Computed values

At the r2SCAN+rVV10 level, Rb2La2US6 [C2/m] shows a net magnetization of 0.00 μB per atom.

According to r2SCAN with spin–orbit coupling, C17H13ClN2O [P-1] has a r2SCAN band gap with spin-orbit coupling of 2.54 eV.

At the PBEsol+DMFT level, NbMnNi2 [I4/mmm] shows a maximum long-time d-shell magnetic moment in the paramagnetic phase of 2.211 μ_B and a max. instantaneous d moment of 2.797 μ_B.

According to r2SCAN+rVV10, Ba2GaGeAs [P21/m] has a CIELAB lightness of 68, an a* coordinate in CIELAB color space of 0.00, a b* (CIELAB color) of 1 and a C* of 1.

According to optB88-vdW, Ir3CuAl6 [P3m1] has a mean density of states in a window of roughly ±0.2 eV centred on EF of 0.393 states/eV per atom.

According to GGA-PBEsol, the (10-10) surface of MgAu4Zn2Al [R-3m] (5.2 Å film) (remark: doubtful) has a mean density of states in a window of roughly ±0.2 eV centred on EF of 0.279 states/eV per atom.

According to r2SCAN+rVV10, SrLaAgTeSe2 [Cmcm] has an Ag 4d orbital occupancy per atom of 9.8, an Ag 4d-band center vs. VBM (occupied states) of -4.09 eV, a La 5d orbital occupancy per atom of 1.9, a La 4f orbital occupancy per atom of 0.2, a La 4f-band center vs. VBM (occupied states) of -1.24 eV and a Te 5s orbital occupancy per atom of 1.8.

According to r2SCAN meta-GGA, YNi4Si [Cmmm] has a shear elastic modulus of 78.7 GPa, a Young's modulus of 204 GPa, a ν of 0.30, a theoretical density of 7.32 g/cm³, an inverse volume compressibility of 168 GPa and a universal elastic anisotropy (AU) of 0.15.

At the r2SCAN+U level, AuCr3O8 [C2/m] shows a mean Bader charge on gold atoms of 0.75 e, a mean Bader charge on chromium atoms of 2.14 e and a mean Bader charge on oxygen atoms of -0.90 e.

According to HSE06 hybrid DFT, ordered Cd0.2Zn0.8Te [P3m1] ((0001) in-plane biaxial strain of -1%) has a theoretical electronic band gap of 1.83 eV.

At the r2SCAN meta-GGA level, La3YO [Pm-3m] (remark: doubtful) shows a mean density of states in a window of roughly ±0.2 eV centred on EF of 0.795 states/eV per atom.

According to r2SCAN meta-GGA, Na5MnS4 [Pmmn] has an elastic constant C44 of 15.2 GPa, an elastic constant C55 of 3.0 GPa and an elastic constant C66 of 10.4 GPa.

According to MACE-MPA-0 (machine-learned potential), Lu3Zr [Pm-3m] (using the Sc3Zr cell parameters) has a min. optical phonon freq. at Γ (imag. as negative) of 66.68 cm⁻¹.

At the GGA-PBEsol level, Li6Sr5 [Cmmm] (wavelength: 555, thickness: 10) shows a lowest principal plasma energy of 2.95 eV, a ratio of the second-largest to the largest principal plasma energy of 0.82, a reflectivity at 555 nm of 80 %, a localised surface plasmon Q factor (−ε1/ε2) for 555 nm light of 2.96, a lightness L* of 91 and a color coordinate a* of -1.

At the r2SCAN meta-GGA level, an ordered Hf0.5Ti0.5O2(-111) slab [P-1] (O-terminated, with O and O beneath, from the bulk band edges) shows a surface ionisation energy of 7.79 eV.

According to r2SCAN meta-GGA, TiTa2Nb5 [I4/mmm] has an unscreened plasma frequency of 6.41 eV, an rms band velocity at the Fermi level of 4.31 ×10⁵ m/s, a resistivity–mean free path product (ρλ) of 5.58 ×10⁻¹⁶ Ω m², a lowest Drude plasma frequency of 5.80 eV, a maximum plasma frequency of 6.69 eV and a resistivity–mean free path product along the best axis of 5.04 ×10⁻¹⁶ Ω m².

At the r2SCAN meta-GGA level, Sr3Zn2In2Ge4 [P-3m1] shows a size of the In NMR quadrupolar coupling CQ of 125 MHz and a position of the highest-frequency peak in the indium NQR spectrum of 20.9 MHz.

At the OFR2 level, tin-site bismuth (Bi_Sn) in Pt2Sn3 [R-3c] (site fraction 1/18) (remark: doubtful: it includes the strain energy of another functional's geometry) shows a substitution energy E_sub of 0.42 eV.

At the r2SCAN+rVV10 level, C6H18I6N2Pb [P21/c] shows an electron band mass of 0.57 mₑ.

According to r2SCAN meta-GGA, Hf6PtSb2 [P-62m] has an unscreened plasma frequency of 3.46 eV, an rms band velocity at the Fermi level of 4.47 ×10⁵ m/s, a resistivity–mean free path product (ρλ) of 18.7 ×10⁻¹⁶ Ω m², a lowest Drude plasma frequency of 1.53 eV, a maximum plasma frequency of 5.58 eV and a resistivity–mean free path product along the best axis of 7.20 ×10⁻¹⁶ Ω m².

Experimentally, unstrained GaAs0.2Sb0.8 (alloy, F-43m) has a band gap of 0.68 eV (polycrystal, 300 K, optical). At the DFT-LDA level, ordered GaAs0.2Sb0.8 [I-4] ((110) in-plane biaxial strain of +0.75%) shows a theoretical electronic band gap of 0.00 eV.

At the r2SCAN meta-GGA level, vacancy-mediated calcium diffusion on the beryllium sublattice in wurtzite BeO [P63mc] (doubly negative) shows a barrier to migration along the (0 0 1) plane of 2.25 eV and an activation barrier for 3D migration (upper bound) of 2.46 eV.

According to r2SCAN meta-GGA, copper-site iridium (Ir_Cu) in T′-La2CuO4 (site fraction 1/5) has a cell length a of 4.021 Å, a c-axis length of 12.62 Å, a ⟨dNN⟩ (dopant site, 4-fold coordination) of 1.962 Å and a relative variation of the volume per atom of 1.517 %.

When In2Se3 (3-layer polytype, R3m) is measured, the highest zone-centre phonon is 247.5 cm⁻¹ (powder, Raman). According to r2SCAN+rVV10, In2Se3 [R-3c] (remark: without LO-TO splitting) has a highest Γ-point phonon frequency of 216 cm⁻¹.

According to r2SCAN meta-GGA, CaMgSi [P4/nmm] has a mn* parallel to the (001) plane of 0.24 mₑ and an electron m* (∥ c) of 0.98 mₑ.

At the r2SCAN meta-GGA level, Cd2Hf7O16 [R-3] shows a theoretical direct band gap of 3.320 eV.

At the HSE06 hybrid DFT level, selenium-site bromine (Br_Se) in GeAsSe [Pnna] (remark: further charges may be stable) shows a (+/-) charge transition level above the VBM of 1.63 eV and a (+/-) charge transition level below the CBM of 0.68 eV.

At the r2SCAN meta-GGA level, Mg2Au3Zn2 [Cmmm] shows an average volume per atom of 17.2 Å³ per atom.

At the r2SCAN meta-GGA level, La6Ga2N [C2/m] shows an E_form of -0.60 eV per atom.

At the r2SCAN meta-GGA level, K3LiPtO4 [C2/c] shows an energy offset ΔE to the next same-spin valence band of 0.15 eV.

At the r2SCAN meta-GGA level, CrSnSe3 [R-3] shows a Cr 3d orbital occupancy per atom of 4.8, a band center ε_3d − EF of occupied Cr states of -2.55 eV, a Sn 5s orbital occupancy per atom of 1.7, a band center ε_5s − EF of occupied Sn states of -6.51 eV, a Sn 5p orbital occupancy per atom of 1.8 and a Se 4p orbital occupancy per atom of 4.5.

At the r2SCAN meta-GGA level, a Ta2Au(010) slab [Fmmm] shows a surface energy per unit area of 2.24 J/m^2.